DFT (r2SCAN) predicts that SrCa3S4 (Cmmm) (at 300 kelvin) has a lattice thermal conductivity within one 100 nm grain (a) of 6.0 W/(m K), a lattice thermal conductivity within one 100 nm grain (b) of 5.0 W/(m K) and a lattice thermal conductivity within one 100 nm grain (c) of 7.0 W/(m K).
r2SCAN+rVV10 predicts that P63/mmc Ru2B3(10-10) on I-42d ZnGeAs2(101) (remark: this method failed a lab check: work of separation) has a work of separation of 2.02 J/m².
DFT (r2SCAN) gives SrPd2Ge2 (P4/nmm) a states at the Fermi level per eV per atom of its element (Sr 4d) of 0.41, a states at the Fermi level per eV per atom of its element (Pd 4d) of 0.28, a states at the Fermi level per eV per atom of its element (Ge 4s) of 0.050 and a states at the Fermi level per eV per atom of its element (Ge 4p) of 0.53.
DFT (r2SCAN) predicts that ScRh4Ge2 (Pnma) has a field gradient Vzz (Sc) of 2.49 ×10²¹ V/m², a field gradient's asymmetry (Sc) of 0.37, a quadrupole coupling size (Sc) of 13.2 MHz and a highest NQR line (Sc) of 2.80 MHz.
Experimentally, Rh (Fm-3m) has a volume of 13.75 Å³/atom (diffraction). r2SCAN-L gives Rh (P6_3/mmc) a volume of 14.1 Å³/atom.
DFT (r2SCAN) gives BiCu3Se4 (Pmn2_1) a highest phonon frequency of 210 cm-1, a mean phonon frequency of 128 cm-1, a Debye temperature of the mean phonon frequency of 245 K, a widest phonon gap of 0 cm-1, a zero point energy of 23.8 meV/atom and an isochoric specific heat at 298 K of 0.268 J/(g K).
r2SCAN+rVV10 predicts that SrLaGaS4 (P2_1/m) has an energy above hull of 44 meV/atom, a cohesive energy of 4.99 eV/atom and a density of 4.14 g/cm³.
DFT (r2SCAN) gives Ba3Au2Zn3 (Cmcm) a resistivity times mean free path along worst axis of 41.8 ×10⁻¹⁶ Ω m².
DFT (r2SCAN) predicts that LaMgIr (P-62m) has a mean interband ε2 from 800 to 2500 nm of 47.
r2SCAN+rVV10 predicts that Fd-3m LaPt2(100) on Fm-3m CaO(100) has a shortest distance across of 2.40 Å and an interface dipole of 2.22 eV.
r2SCAN+rVV10 predicts that HfNi3 (Pmmn) has a theoretical band gap of 0.00 eV.
Experimentally, SrRuO3 (Pnma) has a volume of 12.08 Å³/atom (diffraction). SevenNet-l3i5 (machine-learned potential) predicts that tetragonal perovskite SrRuO3 (I4/mcm) has a volume of 12.6 Å³/atom.
DFT (r2SCAN) predicts that La3CoSn (P-1) has a shear modulus of 18.1 GPa, a Young's modulus of 47.8 GPa, a Poisson ratio of 0.32, a density of 6.82 g/cm³, a hydrostatic bulk modulus of 42.0 GPa and a universal anisotropy index of 0.71.
r2SCAN+rVV10 predicts that TlZnPuS3 (Cmcm) has a formation energy of -1.28 eV/atom.
DFT (r2SCAN) gives Ca2Rh2O7 (Fd-3m) a states at the Fermi level per eV per atom of its element (Ca 3d) of 0.055, a states at the Fermi level per eV per atom of its element (Rh 4d) of 0.91 and a states at the Fermi level per eV per atom of its element (O 2p) of 0.44.
SCAN+rVV10 gives C10HgMn2O10 (P-1) (+4.5% equibiaxial strain in (010)) a theoretical smallest direct gap of 3.065 eV.
hybrid DFT (HSE06) gives ScAlCO (R-3m) an electronic permittivity of 6.94, a refractive index of 2.63, a birefringence of 0.281, a reflectance below the gap of 0.202 and an electronic polarisability of 7.36 Å³ per formula unit.
r2SCAN+rVV10 predicts that C8H12Ag2FeN4O2S2 (P21/c) has a hole mass (along b) of 11 m_e, a hole mass (at 5° from the normal to the bc plane) of 14 m_e and a hole mass (at 5° from c) of 24 m_e.
r2SCAN+U+rVV10 gives FeBrCl2 (Imma) a mean Bader charge (Fe) of 1.57 e, a mean Bader charge (Br) of -0.40 e and a mean Bader charge (Cl) of -0.58 e.
DFT (r2SCAN) gives LaMoMnSi2 (I-4m2) a colour CIELAB (L*) of 76, a colour CIELAB (a*) of 0.00, a colour CIELAB (b*) of 1 and a colour CIELAB (C*) of 1.
DFT (r2SCAN) predicts that Mg4Rh3Pd (I4/mmm) has a bulk modulus of 123 GPa.
r2SCAN with HSE06 band edges gives a missing barium atom (v_{Ba}) in Ba4PtTi2O10 (Cmce) (8f site at (0, 0.23, 0.1)) (remark: further charges may be stable) a zero phonon line (electron capture at charge -1) of 2.79 eV, a relaxation energy (electron capture at charge -1) of 0.78 eV, a mean phonon energy (electron capture at charge -1) of 68 meV, a lower bound on the Huang Rhys factor (electron capture at charge -1) of 11.5, a classical barrier to nonradiative capture (electron capture at charge -1) of 1.28 eV and an emission peak if radiative (electron capture at charge -1) of 2.00 eV.
DFT (r2SCAN) predicts that MoCr2Si6 (C222) has an energy above hull of 48 meV/atom, a cohesive energy of 4.80 eV/atom and a density of 5.56 g/cm³.
DFT (r2SCAN) gives Au4Zn8Ga (Pmm2) a states at the Fermi level of 0.26 per eV per atom.